Simulation summary

crystal  symmetry  system  experiment  functional  remark  volume [Å³ per atom]
Rb2PdF2Br2  Pmm2  -  -  r2SCAN  -  27.7
MgCdSeS  Pmm2  -  -  PBEsol  -  20.0
CdCo2P2  I4/mmm  -0.75% biaxial strain in the (100) plane  -  r²SCAN+SOC  -  13.1
V8Au  I4/mmm  -  -  r2SCAN  -  13.7
SrRhSi  P4/nmm  -  -  PBEsol  -  23.4
Ba2Ag2Se3  C2/m  -  -  r2SCAN  -  28.7
O  Cmcm  relaxed from P-1  -  HSE06+D3(BJ)  doubtful: it relaxed to a cell whose proportions differ from the given one's by over 8%  12.8
KPb2Cl5  P21/c  -  volume 27.44 Å³/atom (diffraction)  PBE  it relaxed far from the starting structure  29.3
MgAg2GeSe4  Aem2  -  -  PBEsol  -  25.5
Rb2TlNiF6  R-3  -  -  r²SCAN+U  -  16.9
YHfRu2  P4/mmm  -  -  r2SCAN  -  18.0
Ta5WAs2  Immm  -  -  r2SCAN  -  17.7